Within r2SCAN+rVV10, defect chalcopyrite cadmium aluminum selenide is found to have a ΔEf of -0.95 eV/atom.

orthorhombic YSnGe [Cmcm] (element: Sn) was studied in a learned potential, harmonic, on a structure that the potential relaxed and DFT didn't, where its minimum optical mode frequency at Γ from a machine-learning force field (MLFF, imaginary modes negative) equals 64 cm⁻¹, its ω_max(Γ) (MLIP, no LO-TO splitting) equals 210 cm⁻¹, its MLIP-predicted frequency of the softest cell-doubling mode (negative for an unstable mode) equals 46 cm⁻¹, its largest imaginary phonon frequency from a machine-learning potential (given as negative, 0 if none) equals 0 cm⁻¹, its upper limit of the phonon spectrum predicted by an ML potential equals 210 cm⁻¹ and its ⟨ωph⟩ (ML potential) equals 131 cm⁻¹.

Within PBEsol, the (100) surface of VS [Pnma] (8.8 Å film) is found to have a work function of 4.87 eV.

Within PBE0, tetragonal Cs2PbSnBr6 [P4/mmm] ([100] axis strained uniaxially by +3.6%) is found to have a theoretical lowest direct band-gap energy E_dir of 2.407 eV.

Within WC, trigonal CaMg2Sb2 [P-3m1] (-0.5% isotropic strain within the (0001) plane) is found to have a theoretical energy band gap of 0.77 eV.

Within PBE, tetragonal BaY2Pb2 [I4/mmm] is found to have a density of 6.58 g cm⁻³, a cohesive energy (E_coh) of 3.67 eV/atom and a D(EF) of 0.68 per eV per atom.

alpha-gallium orthoarsenate [P3121] was studied in PBE, where its density equals 3.94 g cm⁻³, its ΔE vs. competing phases equals -82 meV atom⁻¹ and its cohesive energy (E_coh) equals 4.49 eV/atom. Measurements on GaAsO4 (P3121) find a density of 4.2 g/cm³ (hexagonal).

cubic metallic lead [Fm-3m] was studied in PET-OMAD-S (machine-learned potential), where its longitudinal sound speed in the polycrystalline material equals 2.083 km s⁻¹, its S-wave velocity of the polycrystalline material equals 0.840 km s⁻¹ and its ΘD (elastic) equals 91.09 K. As measured, it has a longitudinal speed of sound of 1960 m/s (298 K, rolled), a transverse speed of sound of 700 m/s (rolled) and a Debye temperature of 105 K (0 K, from elastic constants).

Within r²SCAN, cubic HfCoP [F-43m] is found to have a volume of 14.9 Å3/atom.

tetragonal Ba2MoO5 [P4mm] was studied in r²SCAN, where its ΔEf equals -2.73 eV/atom.

The (110) face of cubic cadmium selenide [F-43m] (slab thickness = 11.0 Å) was studied in LDA (remark: doubtful: it includes the strain energy of another functional's geometry), where its γ_surf equals 0.42 J/m².

Within PBEsol, IrCu [P4/mmm] is found to have a density of 16.52 g cm⁻³, an average distance from each atom to its closest neighbor of 2.617 Å, an a of 2.656 Å, a c-axis lattice parameter of 3.646 Å and an average distance from the Ir site to its 12 nearest neighbors of 2.630 Å.

Within HSE06, tetragonal KAg2PS4 [I-42m] is found to have a theoretical energy band gap of 2.22 eV. Experiment gives it a band gap of 2.92 eV (powder, optical absorption edge).

Within r2SCAN, for the best-conducting or the mean polarisation, ZrCu5 [F-43m] is found to have a lowest plasmon excitation energy (polarization-averaged or polarized along the best-conducting direction) of 9.95 eV.

rhombohedral Ni3Pb2Bi2 [R-3m] was studied in r²SCAN, where its net spin moment equals 0.00 μ_B/atom.

monoclinic CuCoO(AsO4) [C2/c] was studied in r2SCAN+U, where its density equals 4.95 g cm⁻³.

Within rev-vdW-DF2, a sheet of monoclinic ordered Sn0.5Ge0.5Se0.5Te0.5 [Pm] (thickness 1 layer) is found to have an energy of cleavage of 0.40 J/m².

alpha-tungsten was studied in WC, where its density of states N(E) averaged over approximately EF ± 0.2 eV equals 0.454 states/eV per atom and its Fermi-surface average of vF equals 8.261 10⁵ m/s.

Within r²SCAN, tetragonal Sr2Ac2Fe4O11 [P4/mmm] is found to have a largest site-resolved magnetic moment of 3.64 μB, a spontaneous magnetization of 0.00 T and an energy of the lowest non-ferromagnetic order relative to the ferromagnetic state of -243 meV per magnetic atom.

hexagonal ordered Ba0.25Ca0.75Te [P63/mmc] was studied in r2SCAN+rVV10, averaged at 300 K, where its average effective mass of holes equals 0.44 mₑ.

Nb2Mo [P-3m1] was studied in PET-MAD-S 1.6 (machine-learned potential), where its softest optical mode frequency at q = 0 (negative if unstable) equals 145.8 cm⁻¹.

cubic Sr2TiBiO6 [Fm-3m] was studied in LDA, where its volume equals 13.6 Å3/atom.

tetragonal ZrCoGa5 [P4/mmm] was studied in r²SCAN, where its density equals 7.48 g cm⁻³, its ΔE vs. competing phases equals -36 meV atom⁻¹, its cohesive energy (E_coh) equals 3.93 eV/atom and its D(EF) equals 0.32 per eV per atom.

The (010) surface of PtPdGe2 [Pmn21] (17.4 Å film) was studied in PBEsol, where its work function equals 4.72 eV.

rhombohedral Si(SO4)2 [R-3] was studied in r2SCAN+D4, where its volume equals 11.3 Å3/atom.

Within r²SCAN, tetragonal Rh3P2 [P-4m2] is found to have a net spin moment of 0.00 μ_B/atom.

Within r²SCAN, tetragonal Ti4RhAg [P4/mmm] is found to have a density of 6.85 g cm⁻³, a ΔE vs. competing phases of 13 meV atom⁻¹, a cohesive energy (E_coh) of 4.85 eV/atom and a D(EF) of 0.54 per eV per atom.

Within r²SCAN, hexagonal BaAlSi [P-6m2] is found to have a density of 3.82 g cm⁻³, a ΔE vs. competing phases of -35 meV atom⁻¹ and a D(EF) of 0.47 per eV per atom.

rhombohedral ordered Hg0.5Zn0.5S0.5Se0.5 [R3m] was studied in PBE, where its softest optical mode frequency at q = 0 (negative if unstable) equals 35.07 cm⁻¹.

tetragonal HgPtS2 [I41/a] was studied in r2SCAN+rVV10, where its net spin moment equals 0.00 μ_B/atom.

Within r2SCAN+rVV10, rhombohedral CBBF [R32] is found to have a static εr of 4.8.

Within r²SCAN, orthorhombic germanium(II) chloride [Pnma] is found to have a conduction-band effective mass of 0.79 mₑ.